- Rb2TiF6 (rubidium titanium fluoride) in P-3m1: r²SCAN formation energy -3.55 eV/atom
- Na2HgO2 (sodium mercury oxide) in I4/mmm, -4.5% biaxial strain in the (001) plane: PBEsol stiffness matrix element C33 171.1 GPa, stiffness matrix element C44 12.65 GPa, strain energy 20.60 meV per atom, average of the two in-plane principal stresses (tension taken as positive) -5.245 GPa, Poisson's ratio (Voigt–Reuss–Hill average) 0.320, polycrystalline P-wave velocity 3.974 km s⁻¹
- CrFe2As (chromium iron arsenide) in Cmcm: r²SCAN cell volume per atom 13.8 Å³/atom
- KMgBe3F9 in R3: G0W0 from r²SCAN (without spin-orbit coupling, for such light atoms) calculated minimum direct band gap (G0W0+SOC) 12.86 eV, calculated direct QP gap minus fundamental QP gap (G_0W_0, SOC included) 0.05 eV
- rhombohedral perovskite Cl3CsGe: r²SCAN+rVV10 lowest zone-center optical phonon frequency 48 cm-1, highest zone-centre vibrational frequency including the LO shift 293 cm-1, mean polar phonon frequency 71 cm-1
- PbSe (lead selenide) in R-3c: r²SCAN+rVV10 cell volume per atom 30.5 Å³/atom; vs expt.: PbSe (Fm-3m): volume 28.67 Å³/atom (298 K, diffraction)
- Nd2BeSb4 (neodymium beryllium antimonide) in P-4m2: r²SCAN+rVV10 crystallographic density Dx 7.13 g/cm3, decomposition energy ΔEd (compound minus competing phases) -8 meV per atom, electronic DOS g(EF) 0.30 per eV per atom
- wurtzite AlN, -1.2% uniaxial strain along [1-100]: r²SCAN cell volume per atom 10.3 Å³/atom; vs expt.: unstrained AlN (P63mc): volume 10.43 Å³/atom (diffraction)
- K3S3Sb in R3m: r²SCAN net magnetic moment μ 0.00 μB per atom
- calcite-type AlBO3 in R-3c: r²SCAN high-frequency relative permittivity 3.04
- KNa2BN2 in I4/mmm: perturbation theory (r²SCAN) high-frequency dielectric constant ε∞ used in the AMSET calculation 3.0
- intermetallic PtAgCu2 in P4/mmm: PBEsol formation energy -0.06 eV/atom
- ZrNiGe (zirconium nickel germanide) in F-43m, on the lattice of TiNiGe: PBEsol largest single-site spin moment (m_max) 0.000 μ_B
- Th2Zn17-type Sm2Zn17: PBE crystallographic density Dx 7.57 g/cm3, decomposition energy ΔEd (compound minus competing phases) -9 meV per atom, electronic DOS g(EF) 0.23 per eV per atom
- alpha-Ti in P63/mmc, -1.6% biaxial strain in the (0001) plane: r²SCAN electronic DOS in a window of about ±0.2 eV centered on the Fermi energy 0.894 states/eV per atom, average Fermi velocity 2.965 10⁵ m/s, direction-averaged ωp 3.842 eV, ħω_p,ab 3.726 eV, c-axis Drude plasma frequency 4.064 eV, directionally averaged resistivity–mean free path product 12.34 10⁻¹⁶ Ω m²; vs expt.: unstrained Ti (P63/mmc): plasma energy 2.52 eV (Drude fit by eye to infrared optical constants)
- CdGe2O6Zn in R-3: HSE06 cell volume per atom 10.6 Å³/atom
- zinc blende AlAs: PBE polycrystalline P-wave velocity 5.812 km s⁻¹, transverse elastic wave velocity in the polycrystal 3.370 km s⁻¹, Debye temperature from elastic constants 388.1 K; vs expt.: longitudinal speed of sound 5.7 km/s (approximate, derived from GaAs/AlAs superlattice line frequencies with elastic model, along growth axis, Raman folded acoustic phonons), Debye temperature 400 K (sphalerite)
- AgGaGeSe4 in I-4: r²SCAN εs 10.3
- Li2PtH2 (lithium platinum hydride) in I4/mmm: r²SCAN cell volume per atom 9.9 Å³/atom
- chalcopyrite AgGaTe2: PBEsol stiffness matrix element C44 24.37 GPa, maximum phonon frequency at Γ (simulation cell) 199.8 cm-1, Poisson's ratio (Voigt–Reuss–Hill average) 0.336, polycrystalline P-wave velocity 3.489 km s⁻¹, transverse elastic wave velocity in the polycrystal 1.734 km s⁻¹, Debye temperature from elastic constants 186.8 K; vs expt.: longitudinal speed of sound 2.99 km/s, Debye temperature 212 K (chalcopyrite)
- rutile O2Ru, +1% uniaxial strain along [110]: GFN1-xTB (tight binding) strain energy 0.933 meV per atom, σ_uniaxial (tensile > 0) 2.055 GPa
- HfVP (hafnium vanadium phosphide) in Pnma, ion: V, by: vacancy, directions: 1: a learned potential (on structures that it relaxed and DFT didn't) activation energy for vanadium migration by the vacancy mechanism along the most favourable path, from a machine-learned interatomic potential 2.11 eV
- Mg2Pt2B (magnesium platinum boride) in P4/mbm, wavelength: 633, thickness: 10: PBEsol smallest principal value of ħω_p 4.49 eV, reflectance at 633 nm 47 %, −ε1/ε2 at 633 nm 0.00, CIE L* 73, a* (redness/greenness) 2, CIELAB yellow-blue coordinate b* -5
- GeSi2 in P3m1: MS2 calculated minimum direct energy gap 1.824 eV
- Cs3Mo2F9 (cesium molybdenum fluoride) in R3m: PBE calculated min. direct gap 2.00 eV
- Cd4S3Se2Zn in Cm: r²SCAN hole conductivity effective mass (directional harmonic mean) 0.358 mₑ
- intermetallic W3Nb2 in I4/mmm: PBEsol lowest zone-center optical phonon frequency (negative if imaginary) 105.0 cm-1, phonon resistivity ρph perpendicular to c at room temperature 4.604 μΩ-cm, c-axis ρe-ph at room temperature 6.112 μΩ-cm, dimensionless electron–phonon coupling λel-ph 0.245, electron mean free path at room temperature 17.21 nm
- w-BN, +3% uniaxial strain along [0001], other dimensions held: non-SCC DFTB (tight binding) hole conductivity effective mass (directional harmonic mean) 0.605 mₑ, strain energy 10.90 meV per atom, σ_uniaxial (tensile > 0) 17.03 GPa
- Hg2MoP2S2 in P3m1: r²SCAN+rVV10 compression modulus 41 GPa
- Bi8I2Ni8S in Pmmn: r²SCAN+rVV10 crystallographic density Dx 8.87 g/cm3, decomposition energy ΔEd (compound minus competing phases) 11 meV per atom, cohesive energy Ec 3.61 eV/atom, electronic DOS g(EF) 0.47 per eV per atom
- α-Zr in P63/mmc: PBE lowest zone-center optical phonon frequency (negative if imaginary) 68.34 cm-1
- Ru3SnC (ruthenium tin carbide) in Pm-3m: r²SCAN solar absorptivity of a planar surface 46 %, −ε1/ε2 at 633 nm 0.00, reflectance at 633 nm 61 %, light transmittance τv of a layer of thickness 10 nm under daylight illumination 13 %